At the r2SCAN+D3(BJ)-ATM level, the (110) surface plane of Sr₂OTe (Cmcm) (4.1 Å thin film) shows a surface ionization potential (IP) of 4.0 eV.

At the r2SCAN+rVV10 level, ZrSi2-type HfGe₂(001) on top of SiO₂(100) (I4̄2d) shows a shortest distance across the interface of 1.88 Å.

According to r2SCAN, LiCeCu₂P₂ (P3̄m1) has an ε2^inter(0.5 eV) of 4.7, an ε2^inter(0.75 eV) of 3.6, an ε2^inter(1 eV) of 7.5, an ε2^inter(1.25 eV) of 13, an ε2^inter(1.5 eV) of 17 and an ε2^inter(2 eV) of 18.

According to vdW-DF-cx, Eu₃S₄ (I4̄3d) has a V/N of 21 Å3/atom. As measured, it has a volume of 22.14 Å³/atom (diffraction).

At the r2SCAN+U level, Zn₂CrV₃O₈ (R3̄) shows a distance to the convex hull of 2 meV per atom and a crystallographic density Dx of 5.21 g/cm³.

At the optB88-vdW level, K2LuAlO4 (P2/m) shows a V/N of 14 Å3/atom.

According to r2SCAN, In₄GaN₅ (Immm) has a directionally averaged hole effective mass (harmonic mean) of 0.575 mₑ.

According to OFR2, Zn₇Sb (P6̄m2) has a formation enthalpy of 0.2 eV per atom.